Formula, Symmetry, Case, Functional, Remark, Result, observed
Rh4Zn2SnSi, "P4/mmm, tetragonal", -, r2SCAN, -, bulk modulus 207 GPa, -
HfSn2Pt2S10, "P3m1, trigonal", -, HSE06, -, calculated widest gap near the Fermi level 1.020 eV; calculated gap between filled and empty levels 1.020 eV, -
La2Ir2Al, "Immm, orthorhombic", -, r2SCAN, -, states at Fermi level with spin-orbit coupling 0.64 per eV per atom; cohesive energy with spin-orbit coupling 5.65 eV/atom, -
NbVSe4, "P-6m2, hexagonal", -, r²SCAN+rVV10, -, plasma frequency 1.08 eV; rms Fermi velocity 2.10 ×10⁵ m/s; resistivity times mean free path 99.5 ×10⁻¹⁶ Ω m²; lowest plasma frequency 0.50 eV; highest plasma frequency 1.28 eV; resistivity times mean free path along best axis 72.7 ×10⁻¹⁶ Ω m², -
As16Te3, "R-3m, rhombohedral", -, r²SCAN+rVV10, -, mean Bader basin volume (As) 22.1 Å³; mean Bader basin volume (Te) 30.6 Å³, -
LaNi0.75Fe0.25O3, "R-3c, rhombohedral", random solid solution, r²SCAN+U, "One of its two starts of the spins gave no result, and may have been far lower, so its energies are only upper limits", mixing energy 1.7 meV/atom; interaction parameter 0.046 eV per shared site; net spin moment 0.40 μB/atom; density 7.03 g/cm³; volume above Vegard's law -0.1 %, -
BaGa2Al2, I4/mmm, -, r2SCAN, -, mean Bader basin volume (Ba) 26.0 Å³; mean Bader basin volume (Ga) 27.4 Å³; mean Bader basin volume (Al) 15.7 Å³, -
"Ba0.5Pb0.5SnO3/LaInO3 interface, (001) orientation, at the in-plane lattice constant of LaInO3", -, -, a dielectric-dependent hybrid+SOC, this method failed a lab check: barrier for electrons, electron barrier from the first layer into the second 1.932 eV, -
α-As2Te3, "C2/m, monoclinic", "As-site Zr, 4i site, fractional coordinates 0.29, 0, 0.86, growth regime where this defect forms most readily", r²SCAN+rVV10 with HSE06 band edges, further charges may be stable, formation energy with Fermi level at valence band top (charge +1) 0.38 eV; formation energy with Fermi level at valence band top (charge -1) 1.85 eV; formation energy with Fermi level at valence band top (charge -2) 2.73 eV; formation energy with Fermi level at valence band top (charge -3) 3.57 eV, -
Pb2InBr5, "P2_1/c, monoclinic", -, r²SCAN+rVV10, -, bulk over shear modulus 2.30; longitudinal sound speed 2.59 km/s; transverse sound speed 1.36 km/s; mean sound speed 1.52 km/s; Debye temperature 144 K; minimum lattice thermal conductivity 0.30 W/(m K), -
Ru2AgNiAl4, P4mm, -, r2SCAN, -, volume 13.6 Å³/atom, -
ScTi2Co3, "P4/mmm, tetragonal", -, r2SCAN, -, largest atomic moment 1.34 μB; magnetisation 0.28 T; size of the spin polarisation at Fermi level 72 %; lead of parallel spins over the best other order 44 meV per magnetic atom, -
La6CoRhIr2, "R3, rhombohedral", -, r2SCAN, -, field gradient Vzz (Co) -2.40 ×10²¹ V/m²; field gradient's asymmetry (Co) 0.00; quadrupole coupling size (Co) 24.4 MHz; highest NQR line (Co) 5.22 MHz; field gradient Vzz (Rh) -6.22 ×10²¹ V/m²; field gradient's asymmetry (Rh) 0.00, -
Ag24Mg7ScF48, "P-1, triclinic", -, HSE06, -, calculated band gap 0.00 eV, -
La2AuAg3, "Pmm2, orthorhombic", -, r2SCAN, -, lowest optical phonon at the zone centre (negative if imaginary) 50.79 cm⁻¹, -
CsCdBr3, "P6_3/mmc, hexagonal", -, r²SCAN+rVV10, -, largest Pockels coefficient 0.00 pm/V; largest n3r 0.00 pm/V; largest n3r over the permittivity along the field 0.00 pm/V, -
VRh3(100) [Pm-3m] deposited on InP(100) [F-43m], -, -, r²SCAN+rVV10, -, shortest distance across 2.33 Å, -
CaRuIrGa2, P4/nmm, -, r2SCAN, -, states at the Fermi level per eV per atom of its element (Ca 3d) 0.17; states at the Fermi level per eV per atom of its element (Ru 4d) 0.88; states at the Fermi level per eV per atom of its element (Ir 5d) 0.37; states at the Fermi level per eV per atom of its element (Ga 4s) 0.049; states at the Fermi level per eV per atom of its element (Ga 4p) 0.27, -
SrAg2GeSe2S2, "C2, monoclinic", -, r2SCAN, -, electron mass (along b) 0.19 m_e; electron mass (at 4° from c) 0.28 m_e; electron mass (at 4° from the normal to the bc plane) 0.42 m_e, -
HfNbIr4Zn2, P4/mmm, -, PBEsol, -, density of states within about 0.2 eV of the Fermi level 0.315 states/eV per atom; shear modulus (Hill average) 87.33 GPa; Young's modulus (Hill average) 234.4 GPa; elastic constant C11 326.3 GPa; elastic constant C12 180.3 GPa; elastic constant C13 227.2 GPa, -
ZrSiS, "P4/nmm, tetragonal", -, MS2, "the same as without the splitting, since it is a metal in MS2", highest phonon at Γ with LO-TO splitting 348 cm⁻¹, -
Mg3Rh3Bi, "R-3m, rhombohedral", "neutral Bi-site vacancy, cell size N_atoms = 28", revTPSS, -, density of states within about 0.4 eV of the Fermi level 0.312 states/eV per atom, -
Na2MgSnSe4, "I-4, tetragonal", -, PBEsol, -, lowest optical phonon at the zone centre (negative if imaginary) 49.87 cm⁻¹; mean electronic relative permittivity 5.193; long-wavelength refractive index (mean over directions) 2.279; birefringence (extraordinary less ordinary index) 0.005, -
GaAl2N3, "P4/nmm, tetragonal", -, HSE06, -, calculated band gap 3.77 eV, "GaAl2N3 (alloy, P63mc): band gap 4.87 eV (film, optical transmittance and reflectance)"